First-principles data

Task: estimate the r2SCAN+rVV10 shifted to the HSE06 gap result for Cs2TmNpSe4 [P2/m].
Answer: index of refraction at 589 nm for light polarized perpendicular to the ab-plane 2.37, refractive index along the b axis at 589 nm 2.64 and real part of the refractive index for E ∥ a at 589 nm 2.60

Task: estimate the r2SCAN shifted to the HSE06 gap result for SrLaCuAlO$_5$ [Pbcm].
Answer: real part of the refractive index for E ∥ a at 589 nm 1.84, refractive index along the b axis at 589 nm 2.23 and refractive index along the c axis at 589 nm 2.19

Task: estimate the r2SCAN shifted to the HSE06 gap result for GeO$_2$ [I4$_1$/amd].
Answer: refractive index at 589 nm (E ⊥ c) 1.86 and refractive index along the c axis at 589 nm 1.90
In experiments on GeO2 (P3121), the refractive index is 1.735 (at 589 nm, along c, polarizing microscope). In experiments on GeO2 (quartz type, P3121), the refractive index is 1.697 (single crystal, at 589 nm, in the basal plane).